Within HSE06 with spin–orbit coupling, free holes in Cd<sub>3</sub>Se<sub>2</sub>S in Cc is found to have a highest power factor normalised by the relaxation time at 300 K with a Seebeck coefficient of magnitude no less than 100 microvolts per K of 7.3 ×10¹⁰ W/(m K² s).
Y<sub>2</sub>NiAl<sub>8</sub> in P4/mmm was studied in r2SCAN, where its shear modulus equals 72.4 GPa, its Young's modulus E equals 172 GPa, its ν equals 0.19, its volumetric mass density equals 3.82 g cm⁻³, its K equals 91.0 GPa and its Ranganathan–Ostoja-Starzewski anisotropy index equals 0.05.
BaCa2LaAu in P4/mmm was studied in r2SCAN, where its ρλ along the worst axis equals 30.1 ×10⁻¹⁶ Ω m².
Within r2SCAN+U, GdAg<sub>2</sub>CrO<sub>4</sub> in P-3m1 is found to have an energy above the convex hull of 177 meV atom⁻¹ and a volumetric mass density of 6.95 g cm⁻³.
Zr2Ir3Pt3 in Pmmm was studied in r2SCAN, where its C11 equals 420 GPa, its C12 equals 186 GPa, its C13 equals 194 GPa, its C22 equals 420 GPa, its C23 equals 195 GPa and its C33 equals 413 GPa.
Y<sub>2</sub>VO<sub>5</sub> in C2/c was studied in r2SCAN+U and HSE06, where its static dielectric constant ε<sub>0</sub> equals 15.1.
Within r2SCAN+rVV10, LiZn(111) (Fd-3m) on LaNi<sub>2</sub>(100) (Fd-3m) is found to have a minimum distance across the interface d<sub>min</sub> of 2.24 Å.
TaW<sub>5</sub> in C2/m was studied in r2SCAN, where its 450 nm reflectance equals 52 %, its 550 nm reflectance equals 54 %, its 633 nm reflectance equals 57 % and its 650 nm reflectance equals 57 %.
Ti3B2 in Cmcm was studied in r2SCAN, where its total magnetic moment per atom equals 0.00 μB/atom.
Within r2SCAN, Sc<sub>6</sub>MgFe<sub>2</sub> in Immm is found to have a PDOS(E<sub>F</sub>) of scandium 3d orbitals per eV per atom of Sc of 1.08 and a PDOS(E<sub>F</sub>) of iron 3d orbitals per eV per atom of Fe of 0.59.
Within r2SCAN, Ba2HoSbO6 in Fm-3m (-4.5% biaxial strain in the (001) plane) (remark: not the ground state) is found to have a highest spin moment of any atom of 3.889 Bohr magnetons and a mean in-plane stress (negative in compression) of -18.24 GPa.
Within r2SCAN shifted to the HSE06 gap, Mg<sub>2</sub>H<sub>3</sub>F in Cmcm is found to have an optical absorption edge at 1 μm⁻¹ (direct transitions only) of 6.11 eV, a calculated E<sub>onset</sub> − E<sub>g</sub> of 0.75 eV, an optical absorption edge at 10 μm⁻¹ (direct transitions only) of 6.70 eV, a 589 nm absorption coefficient due to k-conserving transitions of 0.00 per μm and an ideal solar cell efficiency η (thickness L = 0.5 μm, direct absorption) of 0.0 %.
Within r2SCAN+rVV10 with HSE06 band edges, a Ho dopant on a Cu site in NbCu$_{2}$KSe$_{4}$ in No. 40 (site 4b at 0.25 0.39 0.25, in the growth that favours it most) (remark: further charges may be stable) is found to have a defect formation energy at the valence band maximum (q = +2) of 1.21 eV, a defect formation energy at the valence band maximum (q = +1) of 2.17 eV, a defect formation energy at the valence band maximum (q = 0) of 3.66 eV and a defect formation energy at the valence band maximum (q = -1) of 5.61 eV.
Hf<sub>3</sub>TiCN<sub>3</sub> in Pm-3m was studied in SevenNet-l3i5 (machine-learned potential), where its bulk modulus B equals 274 GPa.
Within r2SCAN, NiRu<sub>3</sub>Ir<sub>12</sub> in P4/mmm is found to have an enthalpy of formation of -0.02 eV/atom.
WCo<sub>7</sub> in Fm-3m was studied in OFR2, where its total magnetic moment per atom equals 1.04 μB/atom.
Within r2SCAN, antiperovskite Tm<sub>3</sub>InN is found to have a volumetric mass density of 10.16 g cm⁻³, a decomposition energy (negative if stable) of -87 meV atom⁻¹ and an electronic density of states at the Fermi level N(E<sub>F</sub>) of 0.37 per eV per atom.
Cs<sub>2</sub>Sb in Pnma was studied in optB86b-vdW, where its enthalpy of formation equals -0.52 eV/atom.
C<sub>10</sub>H<sub>6</sub>Ga<sub>2</sub>F<sub>4</sub>N<sub>4</sub> in C2/m was studied in r2SCAN+D3(BJ) (remark: doubtful: it relaxed to a cell whose proportions differ from the given one's by over 8%), where its calculated energy gap equals 4.15 eV.
Cs<sub>2</sub>Li<sub>2</sub>FeO<sub>4</sub> in P-1 was studied in r2SCAN+U, where its energy above the convex hull equals 1 meV atom⁻¹ and its volumetric mass density equals 4.46 g cm⁻³.
Ga<sub>2</sub>AlAs<sub>2</sub>Sb in P3m1 was studied in PET-OMAD-S (machine-learned potential), where its isotropic shear modulus μ (Hill approximation) equals 31.05 GPa, its Hill Young's modulus E<sub>H</sub> equals 78.97 GPa, its elastic stiffness coefficient c<sub>11</sub> equals 99.40 GPa, its elastic stiffness coefficient c<sub>12</sub> equals 39.92 GPa, its elastic stiffness coefficient c<sub>13</sub> equals 29.78 GPa and its elastic stiffness coefficient c<sub>33</sub> equals 122.1 GPa.
Within HSE06, Al<sub>2</sub>WO<sub>6</sub> in P-31m is found to have a calculated energy gap of 3.89 eV.
Measurements on unstrained MgB2 (P6/mmm) find a band gap of 0 eV (a metal, no gap). AlB2-type magnesium diboride (ε_[11-20] = +3%, uniaxial) was studied in PBEsol, where its calculated energy gap equals 0.00 eV.
Within r2SCAN+SOC, HfAuAg in I4mm is found to have a DOS within ~0.4 eV of E<sub>F</sub> of 0.453 states/eV per atom.